ZrScY (No. 156) by SevenNet-l3i5 (machine-learned potential) (remark: without LO-TO splitting) → top optical phonon 225 cm-1
NbLi3S3Te (No. 160), +1% biaxial strain in the (0001) plane by DFT (PBEsol) (remark: without LO-TO splitting) → top optical phonon 474 cm-1
TaVGe4 (No. 12), at 10 GPa by PET-MAD-S 1.6 (machine-learned potential) (remark: without LO-TO splitting) → top optical phonon 295 cm-1
Cu4Mn3Ge2 (No. 189) by SevenNet-0 (machine-learned potential) (remark: without LO-TO splitting) → top optical phonon 200 cm-1
SrZnF6 (P-1) by DFT (r2SCAN) (remark: without LO-TO splitting) → top optical phonon 457 cm-1
Ba4N2HI (R-3m), +2.25% uniaxial strain along [0001] by DFT (r2SCAN) (remark: without LO-TO splitting) → top optical phonon 689 cm-1
Pd3Mg2Sb (No. 164), +2.4% biaxial strain in the (0001) plane, other dimensions held by PET-MAD-S 1.6 (machine-learned potential) (remark: without LO-TO splitting) → top optical phonon 240 cm-1
In2AlP2As (Cm), at 1.5 GPa by hybrid DFT (HSE06) (remark: without LO-TO splitting) → top optical phonon 420 cm-1
In3Ga2As4Sb (R3m), -1% biaxial strain in the (0001) plane by DFT (PBEsol) (remark: without LO-TO splitting) → top optical phonon 253 cm-1
AgCu3 (No. 65) by DFT (r2SCAN) (remark: without LO-TO splitting) → top optical phonon 246 cm-1
Cu7Ge (No. 225) by DFT (r2SCAN) (remark: without LO-TO splitting) → top optical phonon 247 cm-1
ilmenite TiNiO3 (No. 148) by PET-OMat-S (machine-learned potential) (remark: not the ground state; without LO-TO splitting) → top optical phonon 682 cm-1; vs experiment: highest zone-centre phonon = 705 cm⁻¹ (powder, Raman spectroscopy)
Cr2O3 (R-3c) by AM05 (remark: without LO-TO splitting) → top optical phonon 633 cm-1
SnTi2 (No. 139), on the lattice of Hf2Sn by DFT (r2SCAN) (remark: without LO-TO splitting) → top optical phonon 207 cm-1
Ag8Fe (I4/mmm) by DFT (r2SCAN) (remark: not the ground state; doubtful: the run may have ended in a false, metastable or unconverged electronic or spin state; without LO-TO splitting) → top optical phonon 159 cm-1
L12 PtFe3, +2.4% biaxial strain in the (110) plane by MEAM (force field) (remark: without LO-TO splitting) → top optical phonon 229 cm-1
Ba2OsBiO6 (R-3), -0.75% uniaxial strain along [1-100] by DFT (PBEsol) (remark: not the ground state; doubtful: the cells may differ in a second way, such as a distortion that only some of them made, so their differences needn't come from the stated change; without LO-TO splitting) → top optical phonon 716 cm-1
IrCr9 (No. 12) by PET-OMat-S (machine-learned potential) (remark: without LO-TO splitting) → top optical phonon 306 cm-1
Ta2Zn4O9 (No. 165) by DFT (r2SCAN) (remark: without LO-TO splitting) → top optical phonon 815 cm-1
NbKO3 (No. 38) by DFT (r2SCAN) (remark: without LO-TO splitting) → top optical phonon 603 cm-1; vs experiment: highest zone-centre phonon = 600 cm⁻¹ (orthorhombic perovskite, ceramic, 300 K, Raman)
Ge2Sn2STe3 (P4/mmm) by PET-OMAD-S (machine-learned potential) (remark: without LO-TO splitting) → top optical phonon 139 cm-1
Mg2CdS2Se (No. 160) by DFT (r2SCAN) (remark: without LO-TO splitting) → top optical phonon 345 cm-1
ordered Zr0.8Ti0.2N (No. 12) by SevenNet-0 (machine-learned potential) (remark: without LO-TO splitting) → top optical phonon 475 cm-1
Zn2Pt3CdMg2 (No. 71) by hybrid DFT (HSE06) (remark: without LO-TO splitting) → top optical phonon 278 cm-1